Computed values

Within HSE06, KCaMoCl6 in P-31c is found to have a calculated least direct gap of 4.13 eV.

Within HSE06, Tl2CdMnBr6 in R-3 is found to have a calculated least direct gap of 3.01 eV and a calculated band gap with spin-orbit coupling of 2.99 eV.

Within HSE06, VOF in Pnma is found to have a calculated least direct gap of 3.05 eV.

EuMg(CO3)2 in R-3 was studied in HSE06, where its calculated least direct gap equals 3.35 eV.

K3Dy2TmSe6 in C2/m was studied in HSE06 (remark: 4f levels left out), where its calculated least direct gap equals 3.28 eV.

Within HSE06, Na2LiTlF6 in P21/c is found to have a calculated least direct gap of 5.49 eV, a calculated band gap with spin-orbit coupling of 5.47 eV and a calculated least direct gap with spin-orbit coupling of 5.47 eV.

LuBiCl6 in R3 was studied in r2SCAN, where its calculated least direct gap equals 4.66 eV.

LiEuF4 in I41/a was studied in HSE06, where its calculated least direct gap equals 5.43 eV.

CsGdCdS3 in Cmcm was studied in HSE06, where its calculated least direct gap equals 3.78 eV.

Within HSE06, CsSrNdBr6 in P-31c (remark: 4f levels left out) is found to have a calculated least direct gap of 5.70 eV.

CsLiMoO4 in P63 was studied in HSE06, where its calculated least direct gap equals 6.09 eV and its calculated band gap with spin-orbit coupling equals 6.08 eV. In experiments on CsLiMoO4 (F-43m), the optical gap is 4.2 eV (single crystal, optical absorption edge).

SiP2Se6 in R3 was studied in HSE06, where its calculated least direct gap equals 1.86 eV and its calculated band gap with spin-orbit coupling equals 1.76 eV.

Within HSE06, C19H16FN3O in P-1 is found to have a calculated least direct gap of 3.39 eV and a calculated band gap with spin-orbit coupling of 3.39 eV.

CdPd3O4 in Pm-3n was studied in HSE06, where its calculated least direct gap equals 0.37 eV, its calculated band gap with spin-orbit coupling equals 0.29 eV and its calculated least direct gap with spin-orbit coupling equals 0.29 eV.

SnS2 in Fd-3m was studied in HSE06, where its calculated least direct gap equals 2.20 eV and its calculated band gap with spin-orbit coupling equals 2.07 eV. Experimentally, SnS2 (CdI2 type (C6), P-3m1) has a smallest direct gap of 2.88 eV (direct transition, optical absorption). Experimentally, SnS2 (P-3m1) has a band gap of 2.28 eV (single crystal, 300 K, indirect, XPS and IPES).

C12H8Ag2N8O6 in C2/c was studied in HSE06, where its calculated least direct gap equals 2.44 eV and its calculated band gap with spin-orbit coupling equals 2.40 eV.

KTh2(PO4)3 in C2/c was studied in HSE06, where its calculated least direct gap equals 7.03 eV, its calculated band gap with spin-orbit coupling equals 7.05 eV and its calculated least direct gap with spin-orbit coupling equals 7.05 eV.

NaLaScSbO6 in Pc was studied in HSE06, where its calculated least direct gap equals 5.79 eV, its density equals 5.62 g/cm³ and its energy above competing phases equals 10 meV/atom.

Within HSE06, Cs2Li2ThTe4 in C2/m is found to have a calculated least direct gap of 2.08 eV, a calculated band gap with spin-orbit coupling of 1.84 eV and a calculated least direct gap with spin-orbit coupling of 1.84 eV.

NaSr2AcTe4 in P2/m was studied in HSE06, where its calculated least direct gap equals 1.83 eV, its calculated band gap with spin-orbit coupling equals 1.56 eV and its calculated least direct gap with spin-orbit coupling equals 1.56 eV.

Within HSE06, SrRe2O8 in P-3m1 is found to have a calculated least direct gap of 5.51 eV, a calculated band gap with spin-orbit coupling of 5.49 eV and a calculated least direct gap with spin-orbit coupling of 5.49 eV.

LiCa3OsO6 in R-3c was studied in HSE06, where its calculated least direct gap equals 2.71 eV.

Within HSE06, EuHfGe2O7 in C2 is found to have a calculated least direct gap of 1.48 eV.

Within r2SCAN, ZnB2O4 in C2/c is found to have a calculated least direct gap of 5.43 eV.

Within HSE06, Ac2Pa2O7 in Fd-3m is found to have a calculated least direct gap of 1.05 eV, a calculated band gap with spin-orbit coupling of 0.83 eV and a calculated least direct gap with spin-orbit coupling of 0.83 eV.

Na2O in Fm-3m was studied in HSE06, where its calculated least direct gap equals 3.50 eV.

Within r2SCAN+U+rVV10, PbMnIn2I6 in R3 is found to have a calculated least direct gap of 2.41 eV and a calculated band gap with spin-orbit coupling of 1.89 eV.

Within HSE06, Tl3TaS4 in I-43m is found to have a calculated least direct gap of 3.27 eV and a calculated band gap with spin-orbit coupling of 2.68 eV. In experiments on it, the band gap is 2.7 eV (optical absorption edge).

tetradymite-type Sb2Te2S was studied in HSE06, where its calculated least direct gap equals 0.64 eV.

Within HSE06, BiScO3 in C2/c is found to have a calculated least direct gap of 4.05 eV and a calculated band gap with spin-orbit coupling of 3.62 eV.

Within HSE06, BaCu2(PO4)2 in P-1 is found to have a calculated least direct gap of 3.97 eV.

UOSeBr in R3m was studied in HSE06, where its calculated least direct gap equals 1.86 eV.